Simulation summary

r2SCAN meta-GGA predicts that Co2Ni4Pt3 (space group C2/m) has a calculated band gap of 0.00 eV. r2SCAN meta-GGA predicts that SrZn2 (space group I41/amd) has a calculated band gap of 0.00 eV. HSE06 hybrid DFT predicts that Al2 As2 Bi1 Ga1 (space group I-4m2) has a calculated band gap of 0.99 eV. HSE06 hybrid DFT gives Cs2K2Ge4Ta2O15 (space group C2) a calculated band gap of 5.07 eV. HSE06 hybrid DFT gives In1 La5 S8 (space group I-4) a calculated band gap of 1.44 eV. DD-r2SCANH gives La1 O3 Y1 (space group Imma) (+2% (100) biaxial strain) a calculated band gap of 5.77 eV. HSE06 hybrid DFT gives S1 Zn1 (space group P3m1) (+5.4% [0001]/[1-100] shear strain) a calculated band gap of 3.30 eV. When unstrained S1 Zn1 (zincblende, F-43m) is measured, the band gap is 3.7 eV (300 K). HSE06 hybrid DFT gives Ba1 Ga2 Ge1 S6 (space group P1) a calculated band gap of 3.85 eV. When Ba1 Ga2 Ge1 S6 (R3) is measured, the band gap is 3.37 eV.